Simulation summary

crystal & space group & theory & result & observed \\
\hline
Cr3 Si1 & Pm3̄n & HSE06+D3 & G (polycrystalline average) 83.7 GPa; Young's modulus of a randomly oriented polycrystal 200 GPa; isotropic Poisson's ratio 0.196 & shear modulus 137 GPa, Young's modulus 342 GPa (single crystal, Voigt-Reuss mean of ultrasonic elastic constants), Poisson's ratio 0.286 \\
Br9 Cr2 Cs3 & P6₃/mmc & r2SCAN+U+rVV10 & distance to the convex hull 0.0 meV/atom; density 4.49 g/cc & - \\
Hf3 Ir7 Si4 & C2/m & r2SCAN & cell volume per atom 15 Å³/atom & - \\
P1 Sn1 Te2 Y4 & P2/m & r2SCAN+rVV10 & shear elastic modulus 43.2 GPa; tensile modulus 107 GPa; Poisson's ratio 0.24; density 5.69 g/cc; bulk modulus under hydrostatic loading 68.2 GPa; universal elastic anisotropy index 0.91 & - \\